Computed values

r2SCAN meta-GGA predicts that VFeRuGa (F-43m) has a plasma frequency of 1.12 eV, a rms Fermi velocity of 2.68 ×10⁵ m/s and a resistivity times mean free path of 106 ×10⁻¹⁶ Ω m². r2SCAN meta-GGA predicts that Sr2Pd4SnSi3 (P-4m2) has an electrons per atom (filled shells, Si 3p) of 3.0 and a band centre from the Fermi level (filled shells, Si 3p) of -3.09 eV. SevenNet-l3i5 (machine-learned potential) gives PrLi2In (No. 225) (remark: without LO-TO splitting) a top optical phonon of 288 cm⁻¹. r2SCAN meta-GGA gives MnPd2Au9 (No. 123) an energy of formation of -0.13 eV per atom. HSE06 hybrid DFT predicts that F at the O position (F_{O}) in X2-Y2SiO5 (frac. coords [0.09, 0.5, 0.14], Wyckoff symbol 8f) has a transition level above valence band (+1/-1) of 5.01 eV and a transition level below conduction band (+1/-1) of 1.49 eV. HSE06 hybrid DFT gives Ba2W2N5 (No. 12) a net moment of 0.00 μB per atom. r²SCAN with HSE06's shift gives a-B0.56N0.44 (3.434 g/cm3) (remark: a learned potential made the glass; this method failed a lab check: refractive index) a refractive index at 633 nm of 2.459. HSE06 hybrid DFT gives HgScO2 (No. 12) a calculated least direct gap of 2.67 eV, a calculated band gap with spin-orbit coupling of 1.79 eV, a density of 7.08 g/cm³ and an energy above competing phases of 11 meV/atom. r2SCAN meta-GGA predicts that Mg3HfNi4 (No. 123) has a states at Fermi level with spin-orbit coupling of 0.42 per eV per atom and a cohesive energy with spin-orbit coupling of 3.87 eV/atom. r²SCAN+SOC predicts that TaAu5 (No. 12) has an energy of formation of 0.00 eV per atom. DFT (PBEsol) gives FeRh3Al2 (No. 123) (-1.6% biaxial strain parallel to (001)) a net moment of 0.66 μB per atom. r2SCAN meta-GGA predicts that Pd5GaTe (No. 123) has a states at the Fermi level per eV per atom of its element (Pd 4d) of 0.36, a states at the Fermi level per eV per atom of its element (Ga 4s) of 0.031, a states at the Fermi level per eV per atom of its element (Ga 4p) of 0.43, a states at the Fermi level per eV per atom of its element (Te 5s) of 0.10 and a states at the Fermi level per eV per atom of its element (Te 5p) of 0.56. r2SCAN meta-GGA predicts that AlVO4 (P63mc) (remark: has imaginary modes; without LO-TO splitting) has a top optical phonon of 1077 cm⁻¹. r2SCAN meta-GGA predicts that Sr2Au4Zn3In (No. 115) has a permittivity at 633 nm (ε1) of -14 and a permittivity at 633 nm (ε2) of 15. rev-vdW-DF2 predicts that CsNbB2O6 (No. 31) has a lattice constant a of 7.593 Å, a lattice constant b of 3.981 Å and a lattice constant c of 9.740 Å. Experiment gives it a = 7.527, b = 3.988, c = 9.717 Å (diffraction, on the paper's own axes). r²SCAN+rVV10 predicts that Zr6BI12 (No. 148) has an energy above hull of 0.0 meV/atom, a cohesive energy of 4.27 eV/atom, a density of 5.58 g/cm³ and a formation energy with spin-orbit coupling of -1.115 eV/atom.